| formula | space group | method | result | experimental value |
|---|---|---|---|---|
| robinsonite (Pb4Sb6S13) | - | r2SCAN+rVV10 shifted to the HSE06 gap | principal refractive index at 589 nm (6° from a) 3.72; 589 nm index of refraction with vibration direction nearly normal to (001) 4.30; nb(589 nm) 5.19 | - |
| monoclinic TiUK2N4 | P2/m | r2SCAN shifted to the HSE06 gap | index of refraction at 589 nm for light polarized perpendicular to the ab-plane 2.35; nb(589 nm) 3.02; refractive index na at 589 nm 3.36 | - |
| monoclinic TcK2I4Cl2 | C2/m | r2SCAN+rVV10 shifted to the HSE06 gap | principal refractive index at 589 nm (29° from a) 2.23; n(589 nm) at 10° from c 2.76; nb(589 nm) 2.94 | - |
| trigonal Mn2AgRb3Br8 | P-3m1 | r2SCAN+U+rVV10 shifted to the HSE06 gap | ordinary index no at 589 nm (E ⊥ c) 1.79; nc(589 nm) 1.83 | - |
| KLiFe2Br8 | P-3 | r2SCAN+U+rVV10 shifted to the HSE06 gap | ordinary index no at 589 nm (E ⊥ c) 2.06; nc(589 nm) 2.05 | - |
| MgGa2Te4 | R-3m | r2SCAN+rVV10 shifted to the HSE06 gap | ordinary index no at 589 nm (E ⊥ c) 3.06; nc(589 nm) 3.55 | - |
| monoclinic Ti2Y2O7 | C2/m | r2SCAN shifted to the HSE06 gap | 589 nm index of refraction with vibration direction nearly normal to (001) 1.93; nb(589 nm) 1.95; principal refractive index at 589 nm (4° from a) 1.96 | Ti2Y2O7 (Fd-3m): refractive index = 2.34 (quoted bulk value) |
| monoclinic Bi2S3O12 | C2/c | r2SCAN shifted to the HSE06 gap | n(589 nm) at 37° from c 1.79; nb(589 nm) 1.81; principal refractive index at 589 nm (48° from a) 1.85 | - |
| trigonal Mo2LiK3O8 | P-3m1 | r2SCAN shifted to the HSE06 gap | ordinary index no at 589 nm (E ⊥ c) 1.83; nc(589 nm) 1.87 | - |
| orthorhombic CoSrF4 | Ama2 | r2SCAN+U shifted to the HSE06 gap | refractive index na at 589 nm 1.51; nb(589 nm) 1.50; nc(589 nm) 1.52 | CoSrF4 (phase not stated): refractive index = 1.477 (at 589 nm, least principal value), refractive index = 1.492 (at 589 nm, middle principal value) |
| triclinic C14H15ClN2OPd | P-1 | r2SCAN+rVV10 shifted to the HSE06 gap | index of refraction at 589 nm along a principal axis tilted 45° from b 1.66; n(589 nm) at 36° from c 1.97; principal refractive index at 589 nm (46° from a) 2.06 | - |
| triclinic Al2MnLi3O6 | P-1 | r2SCAN+U shifted to the HSE06 gap | index of refraction at 589 nm along a principal axis tilted 35° from b 1.72; n(589 nm) at 45° from c 1.76; n(589 nm) at 51° from c 1.87 | - |
| RbAuBrCl2 | C2/m | r2SCAN+rVV10 shifted to the HSE06 gap | nc(589 nm) 1.92; nb(589 nm) 2.25; refractive index at 589 nm normal to the bc plane 2.08 | - |
| monoclinic BaSF6 | C2 | r2SCAN shifted to the HSE06 gap | nb(589 nm) 1.54; n(589 nm) at 32° from c 1.59; principal refractive index at 589 nm (42° from a) 1.66 | - |
| trigonal CdTlKBr6 | P312 | r2SCAN+rVV10 shifted to the HSE06 gap | ordinary index no at 589 nm (E ⊥ c) 2.06; nc(589 nm) 2.02 | - |
| monoclinic USc2Tl2Te6 | C2/m | r2SCAN+rVV10 shifted to the HSE06 gap | 589 nm index of refraction with vibration direction nearly normal to (001) 3.40; principal refractive index at 589 nm (45° from a) 3.56; index of refraction at 589 nm along a principal axis tilted 44° from b 3.75 | - |